{"formula": "C8H10N6O2", "sg": "P21/c", "xc": "r2SCAN+rVV10", "formation energy from the elements [eV per atom]": -0.08}
{"formula": "Au2InAlSe4", "sg": "I-4", "xc": "r2SCAN+rVV10", "real part of the dielectric function at 633 nm": 12, "imaginary dielectric function ε_2(633 nm)": 7.2}
{"formula": "Mg3Ru2Y4(10-1) surface", "sg": "P2/m", "case": "outermost layer YMg, subsurface Y", "xc": "r²SCAN", "WF [eV]": 3.10}
{"formula": "CePtZn2", "sg": "Cmcm", "xc": "GGA-PBEsol", "ρ [g/cc]": 10.64, "⟨d_NN⟩ [angstrom]": 2.669, "cell length a [angstrom]": 4.381, "lattice parameter b [angstrom]": 9.610, "unit-cell parameter c [angstrom]": 6.908, "mean Zn-site bond distance (CN = 12) [angstrom]": 2.966}
{"formula": "Ba3MnMo2O9", "sg": "C2", "xc": "r2SCAN+U shifted to the HSE06 gap", "calculated absorption threshold measured from the band-gap energy [eV]": 0.90, "energy at which direct absorption first reaches 10 per micrometre [eV]": 1.88, "absorption coefficient at 589 nm from direct transitions [per μm]": 21, "limiting efficiency of a 0.5-micrometre-thick solar cell based on the direct absorption spectrum [%]": 12.2}
{"formula": "Cu2O7Ti3", "sg": "P-1", "xc": "r2SCANh", "calculated E_g (direct) [eV]": 2.08, "ρ [g/cc]": 4.34, "formation energy with respect to competing phases [meV atom⁻¹]": 31}
{"formula": "BFe6Ta2", "sg": "I4/mmm", "xc": "r²SCAN", "average Bader volume of Ta [Å3]": 13.8, "average Bader volume of Fe [Å3]": 11.9, "average Bader volume of B [Å3]": 8.0}
{"formula": "elpasolite cesium silver indium chloride", "xc": "GGA-PBEsol", "remark": "without LO-TO splitting", "highest-frequency Γ mode without LO–TO splitting [cm-1]": 276, "experimental value": "highest zone-centre phonon 298 cm⁻¹ (powder, Raman spectroscopy)"}
{"formula": "HfMoNiTi", "sg": "P4mm", "xc": "LDA", "near-Fermi-level density of states (DOS, window half-width ≈ 0.2 eV) [states/eV per atom]": 0.846}
{"formula": "half-Heusler HfPdSn", "sg": "F-43m", "xc": "rev-vdW-DF2", "formation energy from the elements [eV per atom]": -0.72}
{"formula": "BaTe4Tm2", "sg": "Pnma", "xc": "r2SCAN+rVV10", "remark": "4f levels left out", "E above hull [meV atom⁻¹]": 0.0, "ρ [g/cc]": 6.83, "formation energy E_f calculated with spin–orbit coupling (SOC) [eV per atom]": -1.798}
{"formula": "PbTe(110)/BeO(11-20) interface", "xc": "r2SCAN+rVV10", "work per unit area to separate the interface into two free surfaces [J m⁻²]": 0.36, "shortest distance across the interface [angstrom]": 2.99, "interfacial dipole [eV]": 0.01}